Formula & Symmetry & Theory & Remark & Linear CTE α$_{avg}$ (300 K) [10⁻⁶/K] & Mode-averaged Grüneisen parameter at T = 300 K & Isobaric heat capacity C$_{p}$ at T = 300 K [J/(mol K)] & S_298.15 [J/(mol K)] & measured \\
\hline
BeZn2Cu3 & P-3m1 & PBEsol & - & 17.39 & 2.226 & 144.30 & 197.82 & - \\
rock-salt PbTe & Fm-3m & PET-OMAD-S (machine-learned potential) & - & 24.56 & 2.443 & 52.04 & 110.44 & linear thermal expansion coefficient = 19.8 10⁻⁶/K (300 K), Grüneisen parameter = 2.03 (rocksalt, temperature-independent value, diffraction), heat capacity = 50.5 J/(mol K) (298 K), standard entropy = 27.6 cal/(mol K) (single crystal, 298 K) \\
β-brass (CuZn) & - & PBEsol & - & 17.80 & 2.313 & 49.60 & 72.20 & heat capacity = 49.2 J/(mol K) (298 K) \\
sphalerite (zinc sulphide) (ZnS) & - & PET-OMAD-S (machine-learned potential) & - & 6.240 & 0.731 & 45.22 & 58.96 & linear thermal expansion coefficient = 6.36 10⁻⁶/K (zincblende, 300 K), Grüneisen parameter = -0.14 (zincblende, low-temperature limit, from thermal expansion), heat capacity = 46 J/(mol K) (sphalerite), standard entropy = 57.7 J/(mol K) (298 K, more stable of two crystalline forms) \\
Zn$_{4}$S$_{3}$O & P-43m & PET-OMAD-S (machine-learned potential) & - & 6.117 & 0.759 & 177.60 & 224.40 & - \\
CaZnC2O6 & R-3 & PBEsol & - & 8.863 & 1.045 & 161.1 & 173.7 & - \\
LaYSn$_{6}$ & Fm-3m & PET-OMAD-S (machine-learned potential) & - & 17.43 & 1.918 & 202.32 & 393.12 & - \\
Y$_{4}$PS$_{3}$ & Pm-3m & PBEsol & - & 10.18 & 1.679 & 187.12 & 229.12 & - \\
NaInS$_{2}$ & C2/m & PBEsol & - & 18.32 & 1.476 & 95.72 & 130.24 & - \\
NaAgCl2 & P4/mmm & PBEsol & - & 35.14 & 2.250 & 103.16 & 166.64 & - \\
Nb$_{3}$In & Fm-3m & PBEsol & doubtful: differences from other cells or methods may come from unequal k-meshes, smearings or other settings & 8.491 & 1.980 & 96.36 & 144.64 & - \\
ZrSc$_{3}$N$_{4}$ & Pm-3m & PET-OMAD-S (machine-learned potential) & - & 6.419 & 1.445 & 150.72 & 119.44 & - \\